Calculated properties

Calculations on Cs2Pd3US6 (space group Fmmm) with r2SCAN+rVV10 yield a ΔEf of -1.15 eV/atom.
With r2SCAN, we obtain for Y2Rh3Pt (space group R-3m) a ΔEf of -0.89 eV/atom.
With r2SCAN+rVV10, we obtain for Na2BaCeBr8 (space group P2/m) a ΔEf of -1.89 eV/atom.
With r2SCAN, we obtain for La2Ir2In3 (space group C2/m) a ΔEf of -0.68 eV/atom.
With r2SCAN, we obtain for Ca6Pt2Ag (space group Immm) a ΔEf of -0.59 eV/atom.
Calculations on CsLaIn2Br6 (space group R3) with r2SCAN+rVV10 yield a ΔEf of -1.56 eV/atom.
Calculations on Ge7C (space group P-43m) with LDA yield a ΔEf of 0.31 eV/atom.
Calculations on ZnCN2 (space group I-42d) with r2SCAN yield a ΔEf of -0.15 eV/atom.
With r2SCAN+rVV10, we obtain for YMgPTe (space group Pnma) a ΔEf of -1.36 eV/atom.
With r2SCAN, we obtain for NbCoAl (space group Pnma) a ΔEf of -0.31 eV/atom.
Calculations on RbSb (space group P212121) with r2SCAN yield a ΔEf of -0.58 eV/atom. In the lab, it shows a formation enthalpy of -100 kJ/mol (298.15 K, National Bureau of Standards selected value).
With r2SCAN+rVV10, we obtain for Nd2Te5 (space group Cmcm) a ΔEf of -1.31 eV/atom.
With PBEsol, we obtain for Ta3Nb3Pt2 (space group R-3) ((2,2) superlattice) a ΔEf of -0.43 eV/atom.
Calculations on La3Ga8 (space group Immm) with r2SCAN yield a ΔEf of -0.73 eV/atom.
With r2SCANh, we obtain for Ag16BiGa7B8S32 (space group I-4) a ΔEf of -0.47 eV/atom.
With r2SCAN, we obtain for Mg2Pd2Zn3 (space group C2/m) a ΔEf of -0.43 eV/atom.